Simulation summary

With vdW-DF2, we obtain for orthorhombic UO₂Br [No. 63] (+0.8% uniaxial strain along [100]) a largest spin moment on one atom of 1.072 μB, an energy relative to the unstrained cell of 1.279 meV/atom and a uniaxial stress, positive in tension of 2.393 GPa. With r²SCAN, we obtain for triclinic Ca₈In₃ [No. 2] a log moment slope with log volume of 0.92 and a hydrostatic bulk modulus of 27.4 GPa. With r²SCAN, we obtain for cubic MgNbRh₂ [No. 225] a plasma frequency of 3.62 eV, a rms Fermi velocity of 3.15 ×10⁵ m/s and a resistivity times mean free path of 12.7 ×10⁻¹⁶ Ω m². With HSE, we obtain for triclinic MgMo₃S₄ [No. 2] a calculated least direct gap of 2.00 eV. Calculations on rhombohedral Cd₃MgSe₂S₂ [No. 160] (2 + 2 superlattice) with r²SCAN yield a mean electron effective mass of 0.15 electron masses. With r²SCAN, we obtain for tetragonal Sr₅In₄Al [No. 123] a unscreened plasma energy of free electrons of 5.46 eV, a least unscreened plasma energy over polarisations of 5.33 eV, a lowest plasmon of 10.08 eV, a plasmonic quality −ε1/ε2 at 633 nm of 0.77, a sunlight absorbed by an opaque piece of 34 % and a daylight through a 10 nm film of 35 %. With HSE06 + SOC, we obtain for the In₀.₃₇₅Ga₀.₆₂₅As₀.₅₆₂₅P₀.₄₃₇₅/GaAs interface on a (001) GaAs substrate an electron barrier from the first layer into the second of 0.076 eV, a hole barrier from the first layer into the second of -0.092 eV, a calculated first layer's gap of 1.321 eV and a calculated second layer's gap of 1.304 eV. Calculations on tetragonal TiCr₂Ni₉ [No. 123] with r²SCAN yield a plasma frequency of 3.05 eV, a rms Fermi velocity of 2.26 ×10⁵ m/s, a resistivity times mean free path of 15.6 ×10⁻¹⁶ Ω m², a lowest plasma frequency of 2.40 eV, a highest plasma frequency of 3.32 eV and a resistivity times mean free path along best axis of 12.9 ×10⁻¹⁶ Ω m². With r²SCAN+rVV10, we obtain for tetragonal SrZnPF [No. 129] a formation energy of -2.15 eV per atom. With PET-OMat-S (machine-learned potential), we obtain for MgYRh2SnSi [C2/m] a shear modulus (Hill average) of 48.25 GPa, a Young's modulus (Hill average) of 124.2 GPa, a highest zone-centre vibration of the computed cell of 356.3 cm⁻¹, an energy of mixing from MgYRh2Sn2 and MgYRh2Si2 in the P-3m1 structure of -19.27 meV/atom, a Poisson's ratio (Hill average) of 0.287 and a longitudinal speed of sound in a polycrystal of 4.827 km/s. With HSE, we obtain for tetragonal CsZn₄Bi₃ [No. 123] a calculated band gap of 0.00 eV. With r²SCAN, we obtain for triclinic CuZnW₂O₈ [No. 1] an elastic constant (C11) of 211 GPa, an elastic constant (C12) of 119 GPa, an elastic constant (C13) of 95.5 GPa, an elastic constant (C22) of 293 GPa, an elastic constant (C23) of 117 GPa and an elastic constant (C33) of 183 GPa. With r²SCAN, we obtain for rhombohedral Ti₃RuS₆ [No. 148] a nearest neighbours (Ru–S) of 2.39 Å and a nearest neighbours (Ti–S) of 2.42 Å. With HSE, we obtain for La2PdPtGe2N2 [P-4m2] (remark: doubtful: it includes the strain energy of another functional's geometry) a formation energy of -1.06 eV per atom. Calculations on rhombohedral Cs₃NbSeTe₃ [No. 160] with r²SCAN yield a volume of 47.6 Å³ per atom. With OFR2, we obtain for orthorhombic Nb₃P₄ [No. 71] a volume of 15.4 Å³ per atom. Calculations on triclinic C₁₂H₁₇FN₂O₃ [No. 2] with r²SCAN+rVV10 yield a field gradient Vzz (F) of 28.8 ×10²¹ V/m² and a field gradient's asymmetry (F) of 0.15. With r²SCAN, we obtain for triclinic Ag₂TeS [No. 1] a nearest neighbours (Ag–S) of 2.41 Å and a nearest neighbours (Te–S) of 2.46 Å. With r²SCAN, we obtain for orthorhombic Sr₂YAlS₅ [No. 36] an elastic constant (C11) of 119 GPa, an elastic constant (C12) of 29.9 GPa, an elastic constant (C13) of 29.1 GPa, an elastic constant (C22) of 63.5 GPa, an elastic constant (C23) of 39.7 GPa and an elastic constant (C33) of 66.7 GPa. With spin-polarised G0W0@r²SCAN, we obtain for rhombohedral NaCa₃RuO₆ [No. 167] (start: r²SCAN) a margin from the conduction edge up to the lowest empty d level by G0W0 from r2SCAN of 0.00 eV. Calculations on monoclinic Sr₂SiS₄ [No. 11] with MS-B86bl yield a mean electron effective mass of 0.87 electron masses. With r²SCAN, we obtain for Y2PtGe2 [P4/mbm] a volume of 20.2 Å³ per atom. Calculations on orthorhombic germanium(II) oxide [No. 19] (at 300 K) with r²SCAN yield a frequency below which heat is carried (50%) of 45 cm-1 and a frequency below which heat is carried (90%) of 153 cm-1. With r²SCAN+U ΔSCF, scaled to measurement, we obtain for BaZn2Si2O7 [Cmcm] an estimated energy of Ce³⁺'s lowest 4f-5d absorption of 4.35 eV. Calculations on a Pb_Ge center in tetragonal Ti₂Ge [No. 139] (1 in 10) with GGA-PBEsol yield a substitution energy of 1.99 eV. Calculations on InSbSe3 [Cmc21] with r²SCAN+rVV10 yield a calculated band gap of 0.45 eV. As measured, InSbSe3 (Pnma) has a band gap of 0.92 eV (optical measurement). Calculations on Hf5Te8 [C2/m] with r²SCAN+rVV10 yield a states at the Fermi level per eV per atom of its element (Hf 5d) of 0.84, a states at the Fermi level per eV per atom of its element (Te 5s) of 0.005 and a states at the Fermi level per eV per atom of its element (Te 5p) of 0.086. With r²SCAN+U, we obtain for tetragonal K₄Cu₃F₁₀ [No. 139] a volume of 14.0 Å³ per atom. Calculations on NaAgZn2Br6 [C2/c] with r²SCAN+rVV10 yield an electron density of states mass of 0.31 m_e, an effective density of conduction states at 300 K of 4.3e+18 per cm³, a distance to the next conduction band of 1.23 eV, a hole mass of 3.6 m_e, a hole density of states mass of 4.5 m_e and an effective density of valence states at 300 K of 2.4e+20 per cm³. Calculations on monoclinic Y₂PdGa [No. 11] with r²SCAN yield a shear modulus of 24.5 GPa, a Young's modulus of 66.1 GPa, a Poisson ratio of 0.35, a density of 6.37 g/cm³, a hydrostatic bulk modulus of 71.1 GPa and a universal anisotropy index of 2.6. Calculations on beta-Ca₃Al₂N₄ with r²SCAN yield a rms displacement at 298 K (N, a) of 0.072 Å, a rms displacement at 298 K (N, b) of 0.070 Å and a rms displacement at 298 K (N, c) of 0.078 Å. Calculations on rhombohedral LN [No. 161] with r²SCAN yield a lowest optical phonon at the zone centre (negative if imaginary) of 156.1 cm⁻¹, a mean lattice thermal conductivity at 300 K of 4.562 W/(m K), a lattice thermal conductivity across the c axis at 300 K of 4.021 W/(m K), a lattice thermal conductivity along the c axis at 300 K of 5.646 W/(m K) and a mean lattice thermal conductivity at 300 K with a single isotope of each element of 4.570 W/(m K). In the lab, LiNbO3 (R3c) shows a thermal conductivity of 4.2 W/(m K) (trigonal, 298 K), a thermal conductivity of 4.5 W/(m K) (single crystal, in the basal plane, 300 K) and a thermal conductivity of 4.4 W/(m K) (single crystal, along c, 300 K).